Computed values

Q: What does a hybrid's calculation of manganese's light (HSE06 ΔSCF on r2SCAN+U's structure, scaled to measurement) give for Ca2Mg2ThGe3O12 in I-42d, no. 122?
A: The Mn²⁺ emission energy is 1.77 eV.

Q: What does a hybrid's calculation of manganese's light (HSE06 ΔSCF on r2SCAN+U's structure, scaled to measurement) give for CdZrTeO6 in P312, no. 149?
A: The Mn²⁺ emission energy is 2.373 eV.

Q: What does a hybrid's calculation of manganese's light (HSE06 ΔSCF on r2SCAN+U's structure, scaled to measurement) give for forsterite (magnesium orthosilicate)?
A: The Mn²⁺ emission energy is 1.95 eV.